Simulation summary

HSE06 run on hexagonal LaCl3 (space group P6_3/m), biaxial ε∥ = -1.5%, (0001) plane finished: calculated Eg^dir = 5.840 eV; vs measured: unstrained LaCl3 (P63/m): optical gap 6.53 eV (10 K, luminescence excitation spectrum)
linear response in PBEsol run on HfIrSi (space group Pnma) finished: total EPC strength = 0.70; vs measured: electron–phonon coupling constant 0.5685 (orthorhombic Co2Si-type, ceramic, by McMillan's formula, McMillan relation with measured Tc and Debye temperature)
PBE+D3 run on Sr2CuO2I2 (space group I4/mmm), two-dimensional structure, 1 layer thick finished: cleavage energy Ecl = 0.30 J m-2
LDA run on 1T-TaS2 (space group P-3m1), sheet, 1 layer finished: cleavage energy Ecl = 0.31 J m-2